r2SCAN+U run on rhombohedral Pb2FeTaO6 (lead ferrotantalate) (R3m, No. 160) finished: computed Eg (direct) = 2.55 eV
HSE06 run on rhombohedral perovskite cesium trichlorogermanate finished: computed Eg (direct) = 2.81 eV
HSE06 run on CaCdGe2N4 (I-4) finished: computed Eg (direct) = 2.77 eV, volumetric mass density = 5.56 g/cm3, ΔE vs. competing phases = 43 meV atom⁻¹
HSE06 run on hexagonal Hg3BiTe4Br (P63mc, No. 186) finished: computed Eg (direct) = 1.70 eV
HSE06 run on rhombohedral Sc2CI2 (R-3m, No. 166) finished: computed Eg (direct) = 1.08 eV
HSE06 run on monoclinic Li2BeSiO4 (lithium beryllium silicate) (Pc, No. 7) finished: computed Eg (direct) = 8.32 eV
HSE06 run on tetragonal ThO2 (thorium(IV) oxide) (P4/nmm, No. 129) finished: computed Eg (direct) = 3.69 eV, volumetric mass density = 10.60 g/cm3, ΔE vs. competing phases = 234 meV atom⁻¹; vs lab value: ThO2 (fluorite (cubic), Fm-3m): band gap = 5.4 eV (single crystal, spectroscopic ellipsometry); ThO2 (fluorite, Fm-3m): density = 10 g/cm³ (theoretical density)
r2SCAN+rVV10 run on monoclinic Lu2CaTe4 (C2/m, No. 12) finished: computed Eg (direct) = 1.56 eV
HSE06 run on spinel cadmium indium selenide (Fd-3m, No. 227) finished: computed Eg (direct) = 1.21 eV, volumetric mass density = 5.85 g/cm3, ΔE vs. competing phases = 36 meV atom⁻¹; vs lab value: CdIn2Se4 (P-42m): smallest direct gap = 1.72 eV (photocurrent spectral response in a photoelectrochemical cell); CdIn2Se4 (tetragonal pseudocubic, P-42m): density = 5.54 g/cm³
HSE06 run on SbTeI (P3m1) finished: computed Eg (direct) = 1.23 eV
HSE06 run on LiIO2F2 (Imma) finished: computed Eg (direct) = 5.50 eV
HSE06 run on tetragonal ZnRb2O2 (I4/mmm, No. 139) finished: computed Eg (direct) = 3.45 eV
HSE06 run on Th(AsO4)Cl (P4/nmm) finished: computed Eg (direct) = 6.54 eV
HSE06 run on GaGe2Te (P-3m1) finished: computed Eg (direct) = 0.91 eV
HSE06 run on rhombohedral YPb2SbO6 (R3, No. 146) finished: computed Eg (direct) = 4.11 eV
HSEsol run on orthorhombic SnAu2SrSe4 (I222, No. 23) finished: computed Eg (direct) = 1.58 eV, volumetric mass density = 6.89 g/cm3
HSE06 run on cubic Au3La3Sb4 (I-43d, No. 220) finished: computed Eg (direct) = 1.05 eV; vs lab value: smallest direct gap = 0.7 eV (polycrystal, optical reflectivity)
HSE06 run on tetragonal SnZn2GeN4 (P-42m, No. 111) finished: computed Eg (direct) = 1.82 eV
HSE06 run on hexagonal SrIF (strontium fluoride iodide) (P63/mmc, No. 194) finished: computed Eg (direct) = 4.77 eV
HSE06 run on orthorhombic Fe2KS3 (Cmcm, No. 63) finished: computed Eg (direct) = 2.49 eV
HSE06 run on La2MoN4 (P21) finished: computed Eg (direct) = 3.02 eV
HSE06 run on Ruddlesden–Popper TiLaNaO4 finished: computed Eg (direct) = 4.37 eV
HSE06 run on rhombohedral Ba2SbI (R-3m, No. 166) finished: computed Eg (direct) = 1.60 eV
r²SCAN run on trigonal BaSi2B2O8 (P-3, No. 147) finished: computed Eg (direct) = 5.89 eV